Calculated properties

As measured, Mg3Al2Si3O12 (Ia-3d) has a density of 3.582 g/cm³ (pyrope, single crystal, at 1 atm). With r2SCAN meta-GGA, we obtain for Mg3Al2Si3O12 (Ia-3d) an energy above the convex hull of 17 meV atom⁻¹, an E_coh of 6.13 eV per atom and a ρ_calc of 3.57 g/cm^3.

Calculations on La₂MnCoSi₆ (No. 38) ((001) biaxial strain, ε = -2.25%) with r2SCAN+SOC yield a density of states within about 0.2 eV of the Fermi energy of 0.408 states/eV per atom, an E_strained − E_unstrained of 12.03 meV atom⁻¹ and a direction-averaged in-plane stress σ_ip (positive for tension) of -5.140 GPa.

Calculations on TaNiPd₆ (No. 139) with r2SCAN meta-GGA yield an interband imaginary permittivity ε″ at 3 eV of 16 and an interband imaginary permittivity ε″ at 5 eV of 6.6.

Calculations on NiPdTeO₆ (No. 102) with HSE06 hybrid DFT yield a calculated direct band gap of 1.92 eV and a calculated energy gap including spin-orbit interaction of 1.87 eV.

Calculations on HgP₂ (No. 33) with r2SCAN meta-GGA yield a largest component of the Pockels tensor of 1.44 pm/V, a maximum electro-optic figure of merit n³r of 58.2 pm/V and a largest n³r divided by the dielectric constant along the field of 4.09 pm/V.

Calculations on RhIn₂ (No. 123) with WC yield an E_f of -0.28 eV per atom.

With r2SCAN meta-GGA, we obtain for Ag2ScInO4 (P-3m1) (at 600 K) a cubic force at classical thermal amplitudes (% of harmonic) of 28, a percent 4-phonon contribution to τ⁻¹ of heat-carrying phonons of 18 and a percentage contribution of tunneling to thermal conductivity of 4.

Calculations on CaAgAl₄ (No. 63) with r2SCAN meta-GGA yield a Ca 3d partial density of states at the Fermi level per eV per Ca atom of 0.26, an Ag 4d partial density of states at the Fermi level per eV per Ag atom of 0.033 and an Al 3p partial density of states at the Fermi level per eV per Al atom of 0.18.

With r2SCAN+rVV10, we obtain for SrB₂Se₆ (No. 64) a NN B–Se separation of 2.02 Å and a NN Sr–Se separation of 3.19 Å.

With r2SCAN meta-GGA, we obtain for LaBiO₂Cl₂ (No. 99) a magnitude of e²qQ/h at the Bi site of 97.0 MHz, a highest NQR transition frequency for Bi of 16.2 MHz, a principal component of the electric field gradient at the oxygen site of 5.70 ×10²¹ V/m², an O-site field-gradient asymmetry parameter of 0.78, a magnitude of e²qQ/h at the O site of 3.53 MHz and a highest NQR transition frequency for O of 0.968 MHz.

Calculations on the Sn_Ge defect in Cu2Sb-type MnAlGe (No. 129) (dopant: Sn, 25%) with PBEsol+DMFT yield a long-time d-shell moment in the paramagnet (maximum over sites) of 1.815 Bohr magnetons and a max. instantaneous d moment of 2.500 Bohr magnetons.

With r2SCAN meta-GGA, we obtain for InAsO₄ (No. 141) (temp. 300 K) a lattice thermal conductivity of 6.2 W/(m K), an isotope-pure lattice thermal conductivity (LTC) of 6.2 W/(m K), a lattice thermal conductivity κ_L for 100 nm grains of 4.7 W/(m K), a thermal diffusivity of the lattice of 2.5 mm²/s, a volumetric heat capacity at constant volume of 2.54 MJ/(m³ K) and an anharmonic linewidth/frequency (heat-capacity-weighted, %) of 2.5.

Calculations on the La_Ba defect in BaTeO₃ (No. 11) (under the most favorable growth conditions for the defect) with r2SCAN with HSE06 band edges yield a defect formation energy at mid-gap of 0.02 eV.

With r2SCAN meta-GGA, we obtain for Mg4Pt2In5 (P2/m) an energy width ΔE of the hyperbolic window of 0.00 eV and an interband ε_2 averaged over 800–2500 nm of 70.

Calculations on TaMoCr₂C₂ (No. 6) with r2SCAN meta-GGA yield a θ_D from elastic constants of 563.2 K.

Calculations on ordered Mg₀.₄Cd₀.₂Zn₀.₄S (No. 119) with a hybrid's calculation of manganese's light (HSE06 ΔSCF on r2SCAN+U's structure, scaled to measurement) yield a Mn²⁺ photoluminescence (PL) energy of 2.157 eV.

Calculations on CaInP (No. 156) with r2SCAN meta-GGA yield a lowest zone-center optical phonon frequency (negative if imaginary) of 133.3 cm-1, an average κ_L at room temperature of 5.009 W/(m K), a lattice thermal conductivity perpendicular to the c axis at room temperature of 5.386 W/(m K), a lattice thermal conductivity in the c direction at room temperature of 4.255 W/(m K) and an average κ_L at room temperature (isotopically pure) of 5.042 W/(m K).

Calculations on Ca₂Ir₂Si₂B (No. 12) with r2SCAN meta-GGA yield a reflectivity for light of wavelength 450 nm of 38 %, a reflectivity for light of wavelength 550 nm of 39 %, a reflectivity for light of wavelength 633 nm of 38 % and a reflectivity for light of wavelength 650 nm of 39 %.

Calculations on ZrNbC2 (I41/amd) with r2SCAN meta-GGA yield a magnetic moment per atom of 0.00 Bohr magnetons per atom.

With r2SCAN+rVV10, we obtain for CdTc₂O₈ (No. 164) a m_e* (DOS) of 12 m_e, an effective density of states in the conduction band at room temperature of 1.1e+21 cm⁻³, a ΔE to next CB of 0.00 eV, a hole effective mass m_p* of 4.1 m_e, a DOS effective mass m*_DOS (holes) of 14 m_e and a hole effective density of states (Nv) at room temperature of 1.3e+21 cm⁻³.

With r2SCAN meta-GGA, we obtain for Sr2Pd3CuSn4 (P-4m2) a reflectivity for light of wavelength 450 nm of 43 %, a reflectivity for light of wavelength 550 nm of 62 %, a reflectivity for light of wavelength 633 nm of 69 % and a reflectivity for light of wavelength 650 nm of 70 %.

Calculations on the Cl_O defect in pseudowollastonite-type BaGeO₃ (8f lattice site located at 0.22, 0.41, 0.39) with r2SCAN with HSE06 band edges yield a zero-phonon transition energy for hole capture by the q = -1 defect of 2.90 eV, a relaxation energy for hole capture in charge state -1 of 1.34 eV, a mean energy of the phonons coupled to hole capture by a centre of charge -1 of 45 meV, a lower-bound estimate of the Huang–Rhys parameter S for hole trapping in charge state -1 of 29.8, a ΔE_b (classical, nonradiative hole capture, q = -1) of 0.45 eV and an emission peak energy for radiative hole capture in charge state -1 of 1.56 eV.

With r2SCAN meta-GGA, we obtain for Y₃(SeO₃)₄F (No. 173) (temp. 300 K) a lattice thermal conductivity of 1.1 W/(m K), an isotope-pure lattice thermal conductivity (LTC) of 1.1 W/(m K), a lattice thermal conductivity κ_L for 100 nm grains of 0.97 W/(m K), a thermal diffusivity of the lattice of 0.54 mm²/s, a volumetric heat capacity at constant volume of 2.03 MJ/(m³ K) and an anharmonic linewidth/frequency (heat-capacity-weighted, %) of 3.6.

Calculations on Rh₄PtGa₅ (No. 123) with r2SCAN meta-GGA yield a NN Rh–Ga separation of 2.59 Å and a NN Pt–Ga separation of 2.72 Å.

With r2SCAN meta-GGA, we obtain for the (20-1) surface of Mn2Fe (C2/c) (ending in Mn over Fe, Mn and Mn) a m_loc of the uppermost Mn sites of 4.04 Bohr magnetons and a m_loc of the uppermost Fe sites of 2.73 Bohr magnetons.

Calculations on perovskite TlCrO₃ with r2SCAN+U shifted to the HSE06 gap yield a n(0) of 2.52, a clamped-ion dielectric permittivity ε(∞) of 6.33, a refractive index at 589 nm of 2.77, a long-wavelength birefringence of 0.041, a 589 nm birefringence of 0.052 and a direct absorption onset at α = 1 μm⁻¹ of 2.09 eV.

Calculations on FeRh₂Cu₂ (No. 166) with r2SCAN + SOC yield a magnetization due to electron spin of 0.91 T.

With a dielectric-dependent hybrid + SOC, we obtain for a KTaₓSb₁₋ₓO₃ (x = 0.75)/YInO₃ heterostructure on a (001) YInO₃ substrate a valence-band offset (KTa₀.₇₅Sb₀.₂₅O₃ minus YInO₃) of -0.391 eV, a calculated bandgap of KTa₀.₇₅Sb₀.₂₅O₃ of 4.05 eV and a calculated bandgap of YInO₃ of 4.80 eV.

With r2SCAN meta-GGA, we obtain for Mg₂Pd₃Zn₃ (No. 47) a real part of the dielectric constant at a wavelength of 633 nm of -13 and an Im(ε) at 633 nm of 5.9.

With r2SCAN meta-GGA, we obtain for Hf₂BiS (No. 194) a calculated E_gap of 0.00 eV.

Calculations on the O 1s core level of Cs₉InO₄ (No. 140) (reference: IrO2, in space group 136) with r2SCAN meta-GGA yield a binding energy with respect to E_F of 528.97 eV, a core-level binding energy shift of -1.03 eV, a core-level shift in the initial-state approximation of -1.65 eV and a final-state contribution to the core-level shift of 0.62 eV.

Calculations on PtSnSe (No. 29) with r2SCAN meta-GGA yield a specific heat at constant volume at 298 K of 0.182 J/g·K.